Crystal	Symmetry	System	Method	Remark	net magnetization [μ_B/atom]	experiment
Zr3O	#66	-	DFT-r2SCAN	-	0.0	-
BiFePtO6	#163	-	r²SCAN+U	-	0.0	-
CoIrPt2	#160	-	DFT-r2SCAN	-	0.0	-
Co5Pd	P-3m1	at 10 GPa	DFT-r2SCAN	-	1.6	-
FeNi12Ga3	P4/mmm	-	DFT-r2SCAN	-	0.5	-
Fe4Pt3Co	#12	-	DFT-r2SCAN	-	1.9	-
FePt	P4/nmm	-	DFT-r2SCAN	doubtful: it relaxed to a cell whose proportions differ from the given one's by over 8%	1.7	FePt (P4/mmm): saturation moment per atom = 1.7 μB (magnetization)
MnGeTe3	C2/m	-	DFT-r2SCAN	-	0.8	-
ZrSb	#63	-	DFT-r2SCAN	-	0.1	-
HfTiN	#164	-	DFT-r2SCAN	-	0.0	-
YbSc3(BO3)4	#2	-	DFT-r2SCAN	-	0.1	-
PbMnPuO5	#15	-	r²SCAN+U	-	0.9	-
TiGaSn	#129	-	DFT-r2SCAN	the magnetic order is undecided	0.1	-
V6Mn5Ru	#71	-	DFT-r2SCAN	-	0.1	-
Mn3Sn2	#166	-	DFT-r2SCAN	-	0.0	-
GdB12H12	#9	-	DFT-r2SCAN	-	0.3	-